formula  space group  method  remark  result  lab value
CoSeO3·H2O  P2_1/c, no. 14  r2SCAN+U+rVV10 and HSE06  -  electronic permittivity 3.13; ionic permittivity 3.12; refractive index 1.77; birefringence 0.151; reflectance below the gap 0.077; electronic polarisability 8.56 Å³ per formula unit  -
CoP2F12  P-1, no. 2  r2SCAN+U+rVV10 and HSE06  -  electronic permittivity 2.03; ionic permittivity 2.19; refractive index 1.42; birefringence 0.012; reflectance below the gap 0.030; electronic polarisability 9.98 Å³ per formula unit  -
SrK4Si3O9  Ama2, no. 40  r²SCAN  has imaginary modes  electronic permittivity 2.53; refractive index 1.59; birefringence 0.003; reflectance below the gap 0.052; electronic polarisability 21.0 Å³ per formula unit; highest polar longitudinal frequency 1075 cm-1  -
NpP4S12  I4_1/a, no. 88  r2SCAN and PBEsol+U  -  electronic permittivity 5.84; ionic permittivity 3.21; refractive index 2.42; birefringence 0.482; reflectance below the gap 0.172; electronic polarisability 63.0 Å³ per formula unit  -
Mo3Ba6O14  P3, no. 143  HSE  -  electronic permittivity 3.52; refractive index 1.88; birefringence 0.017; reflectance below the gap 0.093; electronic polarisability 45.8 Å³ per formula unit  -
K3CO3F  R-3c, no. 167  r²SCAN  -  electronic permittivity 2.20; ionic permittivity 4.00; refractive index 1.48; birefringence 0.087; reflectance below the gap 0.038; electronic polarisability 8.74 Å³ per formula unit  -
CuRb4Si2O7  P-1, no. 2  HSE  -  electronic permittivity 2.48; refractive index 1.57; birefringence 0.105; reflectance below the gap 0.050; electronic polarisability 20.4 Å³ per formula unit  -
chalcopyrite AlGaP2  -  HSE  -  electronic permittivity 8.03; refractive index 2.83; birefringence 0.001; reflectance below the gap 0.229; electronic polarisability 13.7 Å³ per formula unit  -
CuFeCr4S8  F-43m  HSE  -  electronic permittivity 10.4; refractive index 3.23; birefringence 0.000; reflectance below the gap 0.278; electronic polarisability 44.0 Å³ per formula unit  Fe0.5Cu0.5Cr2S4 (alloy, Fd-3m): electronic permittivity 15.5 (infrared reflectivity fit with Drude)
AlAsSe3  C2/m, no. 12  HSE  -  electronic permittivity 6.15; refractive index 2.48; birefringence 0.565; reflectance below the gap 0.181; electronic polarisability 20.0 Å³ per formula unit  -
CrP3O9  P2_1/c, no. 14  HSE  -  electronic permittivity 2.38; refractive index 1.54; birefringence 0.026; reflectance below the gap 0.046; electronic polarisability 14.4 Å³ per formula unit  -
Ti4BiAgBa2O12  Amm2, no. 38  r2SCANh  -  electronic permittivity 5.09; lowest optical vibration at Γ 59 cm⁻¹; highest vibration at Γ, with the longitudinal shift 843 cm⁻¹  -
CoLi2GeS4  Pc, no. 7  r2SCAN and HSE06  -  electronic permittivity 4.70; ionic permittivity 2.18; refractive index 2.17; birefringence 0.055; reflectance below the gap 0.136; electronic polarisability 20.9 Å³ per formula unit  -
HfVO4  P2/c  r2SCAN+U and HSE06  -  electronic permittivity 5.36; ionic permittivity 17.9; refractive index 2.31; birefringence 0.150; reflectance below the gap 0.157; electronic polarisability 8.72 Å³ per formula unit  -
AgZnCo2F8  Cmmm  HSE  -  electronic permittivity 3.09; refractive index 1.76; birefringence 0.157; reflectance below the gap 0.076; electronic polarisability 14.5 Å³ per formula unit  -
PbCsPO4  Pnma, no. 62  r²SCAN  -  electronic permittivity 3.16; ionic permittivity 13.1; refractive index 1.78; birefringence 0.052; reflectance below the gap 0.078; electronic polarisability 12.8 Å³ per formula unit  -